DFT results

crystal, symmetry, system, functional, remark, result, experiment
Zr₂V₄TaMoGe₄, I4mm, -, GGA-PBEsol, -, volumetric mass density 8.549 g/cm³; average nearest-neighbor distance 2.585 Å; unit-cell edge length a 5.097 Å; c 14.26 Å; mean distance between the vanadium site and the 8 closest atoms 2.552 Å, -
Sc2SiTe, R-3m, +2% biaxial strain in the (10-10) plane, v2-sregTM, -, "near-Fermi-level density of states (DOS, window half-width ≈ 0.2 eV) 0.189 states/eV per atom; mean carrier speed at the Fermi energy 5.220 10⁵ m/s", -
Sr2ScGaSe5, Cmc21, at 300 K, r²SCAN+rVV10, -, a-axis lattice thermal conductivity 3.7 W/mK; κ_lat (b axis) 1.1 W/mK; lattice thermal conductivity along [001] 1.5 W/mK, -
K2SO3, P-3m1, -, HSE, -, magnetization M 0.00 μB per atom, -
SrCaCuSe₃, Cmcm, -, r²SCAN+rVV10, -, "Cu 3d electron count per atom (filled states) 9.7; copper 3d band centre (filled states only, Fermi level at zero) -2.23 eV; Se 4p electron count per atom (filled states) 5.1; selenium 4p band centre (filled states only, Fermi level at zero) -2.03 eV", -
Nb₈AlGaGe₂, P422, -, HSE, -, "near-Fermi-level density of states (DOS, window half-width ≈ 0.4 eV) 0.537 states/eV per atom", -
Ca₂Zn₃CdSe₂Te₄, C2, -, r²SCAN, -, V/N 31.9 Å³ per atom, -
GaVO₄, I4̄, -, HSE, -, computed Eg (direct) 5.367 eV, -
orthorhombic perovskite ScCrO₃, -, evaluated at temperature T = 300 K, r²SCAN+U, -, third- to second-order force ratio F3/F2 in percent at classical thermal displacements 14; percent of heat-carrying phonon scattering due to four-phonon processes 16; tunnelling contribution as a percentage of thermal conductivity 11, -
4H-SiC, -, "S(C) center, Wyckoff position 2b at (1/3, 2/3, 0.44), growth conditions that minimize the defect formation energy", r²SCAN with HSE06 band edges, -, formation energy with the Fermi level at midgap 2.46 eV, -
SrZn2N2, P-3m1, -, HSE, -, computed Eg^dir 1.66 eV, band gap = 1.6 eV (powder)
CaY3Ag2, Pmc21, -, r²SCAN, -, DOS at the Fermi level 0.89 per eV per atom, -
Sr3LaCu2O8, Amm2, -, r²SCAN, -, shear modulus G 71 GPa; Young's modulus (Y) 181 GPa, -
amorphous Zr2Al2O7, -, "Pb on Al's site, mean over sites", HSE, this method failed its lab check; a learned potential made the glass, effective on-site correlation energy U at charge 0 -0.78 eV, -
La₂Au₂Sn, Immm, -, HSE, -, computed energy gap 0.00 eV, -
HfPdNiAl, P63mc, -, r²SCAN, -, ΔEf -0.73 eV/atom, -